the RPA on the volume (on r2SCAN's orbitals) run on VLiK2O4 (space group #12) finished: volume by the RPA = 15.07 Å³ per atom; vs measured: volume = 15.24 Å³/atom (diffraction)